Table 4. Ionization energy of some elements
Element	IE (eV)
Tc	7.12
Ru	7.36
Rh	7.46
Pd	8.34